{"formula": "Sb2Te3", "sg": "Pnma", "case": "sheet, 2 layers", "xc": "PET-OMAD-S+D3(BJ) (machine-learned potential)", "cleavage energy [J/m2]": 0.84}
{"formula": "cubic CsMnF3", "sg": "Pm-3m", "xc": "G0W0@HSE06", "least direct gap within one spin by G0W0 from HSE06 [eV]": 8.33, "splitting of the conduction edge between the spins by G0W0 from HSE06 [eV]": 0.00, "band gap by G0W0 from HSE06 [eV]": 8.30, "splitting of the valence edge between the spins by G0W0 from HSE06 [eV]": 0.00}
{"formula": "CaPbTl2", "sg": "P4mm, #99", "xc": "r2SCAN", "share of sunlight that a flat surface absorbs [%]": 16, "plasmonic quality −ε1/ε2 at 532 nm": 1.90, "reflectance at 532 nm [%]": 80, "transmittance of daylight through a film 10 nm thick [%]": 30, "contrast of the reflectance between polarisations at 532 nm [points]": 1, "ratio of the second-greatest to the greatest of the three principal plasma energies": 0.89}
{"formula": "Hf2N", "sg": "P-3m1, #164", "xc": "r2SCAN", "theoretical band gap [eV]": 0.00}
{"formula": "ErLaS2Se", "sg": "Pnma, #62", "xc": "PBE", "volume [Å³/atom]": 30.1}
{"formula": "Br6CaRa2", "sg": "P-62m, #189", "xc": "r2SCAN, of the electrons alone", "birefringence": 0.032, "refractive index": 1.891}
{"formula": "SnNbS2", "sg": "P63/mmc", "xc": "r2SCAN+rVV10", "net moment [μB/atom]": 0.00}
{"formula": "tetragonal O3PbV", "xc": "r2SCAN", "theoretical least direct gap [eV]": 1.29}
{"formula": "Hf2S2Se4Ta", "case": "nanosheet, biaxial strain ε_∥ = -0.75%", "xc": "PBEsol", "density of states within about 0.2 eV of the Fermi level [states/eV per atom]": 0.301, "energy relative to the unstrained cell [meV/atom]": 1.302, "mean in-plane stress, positive in tension [N/m]": -0.750}
{"formula": "C20Sb3O2F5", "sg": "P1", "xc": "r2SCAN+rVV10", "bulk modulus [GPa]": 86}
{"formula": "Cu2O4W", "sg": "Imm2, #44", "xc": "HSE06", "theoretical band gap [eV]": 1.58, "measured": "Cu2O4W (P1): band gap = 1.97 eV (powder, diffuse reflectance)"}
{"formula": "Zr3Ta5V16", "sg": "P-43m", "xc": "PBEsol, harmonic", "lowest optical phonon at Γ (negative if imaginary) by PBEsol [cm⁻¹]": 98, "highest phonon at Γ without the LO shift by PBEsol [cm⁻¹]": 333, "lowest phonon among the waves that double the cell (negative if imaginary) by PBEsol [cm⁻¹]": 37, "most imaginary phonon (negative, or 0 if there is none) by PBEsol [cm⁻¹]": 0, "top of the phonon spectrum by PBEsol [cm⁻¹]": 333, "mean phonon frequency by PBEsol [cm⁻¹]": 177}
{"formula": "CrHo2O6", "sg": "P21/m, #11", "case": "treated as non-magnetic", "xc": "r2SCAN", "energy of formation [eV/atom]": -3.08}
{"formula": "CoLi2O2", "sg": "Immm, #71", "xc": "r2SCAN", "largest atomic moment [μB]": 2.49, "magnetisation [T]": 0.00, "lead of parallel spins over the best other order [meV per magnetic atom]": -6}
{"formula": "AcLaO6Sc2", "sg": "Pmc21, #26", "xc": "PBE", "density [g/cm³]": 6.62, "energy above competing phases [meV/atom]": 4, "cohesive energy [eV/atom]": 6.99}
{"formula": "Co2Fe2Li3O8", "sg": "C2/m, #12", "xc": "r2SCAN+U", "energy of formation [eV/atom]": -1.64}
{"formula": "LiMg2Hg2", "sg": "P4/mbm", "xc": "r2SCAN", "share of sunlight that a flat surface absorbs [%]": 19, "plasmonic quality −ε1/ε2 at 250 nm": 1.68, "reflectance at 250 nm [%]": 65, "transmittance of daylight through a film 10 nm thick [%]": 30}
{"formula": "BrTe2", "sg": "C2/m, #12", "xc": "rev-vdW-DF2", "density [g/cm³]": 5.38, "measured": "BrTe2 (Pnma): density = 5.61 g/cm³ (single crystal, observed density, direct density measurement)"}
{"formula": "AlB2-type B2Ti", "case": "-2.4% uniaxial strain parallel to [1-100]", "xc": "PBEsol", "remark": "without LO-TO splitting", "top optical phonon [cm-1]": 972}
{"formula": "CdZnO2", "sg": "Pmc21", "case": "(010) surface, 6.1 Å film", "xc": "LDA", "surface electron affinity [eV]": 5.33}
{"formula": "CeCoP", "sg": "P63/mmc", "xc": "r2SCAN", "largest atomic moment [μB]": 0.79, "magnetisation [T]": 0.02, "size of the spin polarisation at Fermi level [%]": 64}
{"formula": "Ba2YPaO6", "sg": "Fm-3m", "xc": "HSE06", "theoretical least direct gap [eV]": 5.57}
{"formula": "AuO2Sc", "sg": "P63/mmc, #194", "case": "lattice fixed to that of ScAgO2", "xc": "PBEsol", "mean distance to the nearest neighbour [Å]": 2.062, "mean distance from the Au site to its 2 nearest neighbours [Å]": 2.046}
{"formula": "ReTaW", "sg": "P4mm, #99", "xc": "r2SCAN", "net moment [μB/atom]": 0.00}